Q: What does r2SCAN+rVV10 give for amorphous Si50B40P10 oxide (remark: a learned potential made the glass)?
A: The electronic dielectric constant is 2.16 and the static dielectric constant is 3.72.

Task: estimate the r2SCAN result for Mg2Ir2PdZn5 in P4/mbm, No. 127.
Answer: states at the Fermi level per eV per atom of its element (Ir 5d) 0.49, states at the Fermi level per eV per atom of its element (Pd 4d) 0.27 and states at the Fermi level per eV per atom of its element (Zn 3d) 0.010

Task: estimate the r2SCAN result for TaAu3 in Pmmn, No. 59.
Answer: nearest neighbours (Au–Au) 2.78 Å and nearest neighbours (Ta–Au) 2.81 Å

Q: What does HISS give for TiMoN in P4/nmm, No. 129 (remark: without LO-TO splitting)?
A: The highest zone-center phonon is 660 cm-1.

Task: estimate the HSE06 result for Cu5In in P-62m, No. 189.
Answer: density of states within about 0.4 eV of the Fermi level 0.234 states/eV per atom

Task: estimate the r2SCAN+rVV10 result for Li3Cr2UTe6 in C2/m, No. 12.
Answer: formation energy -0.84 eV/atom

Task: estimate the r2SCAN+U result for AcCuIrO5 in P-1, No. 2.
Answer: energy above hull 11 meV/atom, density 9.24 g/cm³ and formation energy with spin-orbit coupling -1.851 eV/atom

Task: estimate the r2SCAN result for GaVS2 in P-6m2, No. 187.
Answer: resistivity times mean free path along worst axis 37.9 ×10⁻¹⁶ Ω m²

Task: estimate the HSE06 result for the point defect Hf_Si in non-crystalline HfSiNO (atomic ratio Hf:Si:N:O = 18.2:18.2:18.2:45.5) (remark: this method failed its lab check in oxides; a learned potential made the glass; the carrier often lies away from the defect).
Answer: standard deviation over sites of the transition level above valence band (+1/0) 0.18 eV and standard deviation over sites of the transition level above valence band (0/-1) 0.29 eV

Task: estimate the r2SCAN with HSE06 band edges result for the point defect C_N in Mg3BiN in Pm-3m, No. 221.
Answer: unpaired electrons (charge 0) 1 and unpaired electrons (charge -1) 0.00

Task: estimate the r2SCAN result for the Cu 2p core level of MnCu7 in Fm-3m (reference: copper, in space group 225).
Answer: binding energy from the Fermi level 932.93 eV, binding energy shift 0.23 eV, initial state part of the shift 0.21 eV and screening part of the shift 0.02 eV

Q: What does r2SCAN+rVV10 give for RbHfSe3 in C2/m, No. 12?
A: The electron effective mass is 1.80 m_e.

Task: estimate the r2SCAN result for Cu2InBSe4 in I-4, No. 82.
Answer: density 5.74 g/cm³, energy above competing phases 51 meV/atom and cohesive energy 3.66 eV/atom

Task: estimate the r2SCAN with HSE06 band edges result for the point defect Ge_i in BGO (Bi4Ge3O12).
Answer: transition level above valence band (-2/-3) 4.02 eV, transition level below conduction band (-2/-3) 0.94 eV and transition level above valence band (-3/-4) 4.27 eV

Task: estimate the HSE06 result for Be2Si3CN4 in P2_1, No. 4.
Answer: formation energy -1.07 eV/atom

Q: What does r2SCAN+rVV10 with HSE06 band edges give for the point defect W_Nb in sulvanite-type Cu3NbTe4 (in the growth that favours it most) (remark: further charges may be stable)?
A: The formation energy with Fermi level in mid gap is 0.32 eV.

Task: estimate the r2SCAN result for Fr3TlF6 in P2_1/c, No. 14.
Answer: electrons per atom (filled shells, Tl 6s) 0.6, band centre from the valence band top (filled shells, Tl 6s) -4.26 eV, electrons per atom (filled shells, Tl 6p) 0.6, band centre from the valence band top (filled shells, Tl 6p) -2.20 eV, electrons per atom (filled shells, F 2p) 5.7 and band centre from the valence band top (filled shells, F 2p) -1.12 eV

Task: estimate the r2SCAN+rVV10 result for CdAlSbTe in R3m, No. 160.
Answer: volume 31.6 Å³/atom

Task: estimate the r2SCAN result for La12Ni6P in Im-3, No. 204.
Answer: quadrupole coupling size (Ni) 27.6 MHz, highest NQR line (Ni) 14.2 MHz and field gradient Vzz (P) 0.00 ×10²¹ V/m²

Task: estimate the r2SCAN shifted to the HSE06 gap result for Ra2Cu2CmNbO8 in P4/mmm, No. 123.
Answer: theoretical onset above band gap 0.02 eV, onset of direct absorption at 10 per μm 2.68 eV, direct absorption at 589 nm 0.00 per μm and efficiency of an ideal solar cell 0.5 μm thick by direct absorption 17.7 %

Task: estimate the r2SCAN result for Ni5CoS8 in F-43m (remark: metallic, and in good metals electrons carry most of the heat).
Answer: bulk over shear modulus 1.87, longitudinal sound speed 5.76 km/s, transverse sound speed 3.22 km/s, mean sound speed 3.58 km/s, Debye temperature 431 K and minimum lattice thermal conductivity 1.1 W/(m K)

Q: What does r2SCAN+U give for Mn2O(PO4) in C2/c?
A: The distance to the next valence band of its spin is 0.25 eV.

Q: What does r2SCAN give for HfCuGa in P6_3/mmc, No. 194?
A: The absorption of a small sphere in water (400 to 700 nm) is 16 μm²/μm³ and the absorption of a small sphere in water (700 to 1350 nm) is 7.2 μm²/μm³.

Task: estimate the r2SCAN result for Y2PtZrO6 in C2/m, No. 12.
Answer: volume 13.5 Å³/atom

Q: What does r2SCAN+rVV10 give for NaCl (100) deposited on InGaP2 (100) [zincblende (110)], lattice match 2?
A: The work of separation is 0.365 J/m², the shortest distance across is 2.82 Å and the interface dipole is -1.33 eV.

Task: estimate the r2SCAN result for MnPtZn in P-62m.
Answer: states at the Fermi level 0.41 per eV per atom

Task: estimate the HSE06 result for the Mg2NF(001) surface in I4_1/amd, No. 141 (5.0 Å film).
Answer: surface ionization energy 4.44 eV

Q: What does r2SCAN give for Fe3CoPt6 in P21/m?
A: The states at Fermi level with spin-orbit coupling is 0.53 per eV per atom and the cohesive energy with spin-orbit coupling is 5.17 eV/atom.

Q: What does r2SCAN give for La2WO6 in P2/c, No. 13?
A: The volume is 14.3 Å³/atom.
Experiment gives La2WO6 (Pmn21) a volume of 15.04 Å³/atom (298 K, diffraction).

Task: estimate the HSE06 result for LiTlY2S4 in Cmcm, No. 63.
Answer: theoretical least direct gap 2.65 eV, theoretical band gap with spin-orbit coupling 2.31 eV and theoretical least direct gap with spin-orbit coupling 2.63 eV

Task: estimate the r2SCAN+SOC result for the Ta4VGe3(101) surface in I4/mcm, No. 140 (11.1 Å film) (remark: doubtful: it includes the strain energy of another functional's geometry).
Answer: surface energy 2.04 J/m2

Q: What does HSE06+SOC give for Ba2SrCa3Te6 in C2/m, No. 12?
A: The undoped Seebeck coefficient (best conducting, 900 K) is -296 μV/K, the undoped Seebeck coefficient (second, 900 K) is -302 μV/K and the undoped Seebeck coefficient (third, 900 K) is -241 μV/K.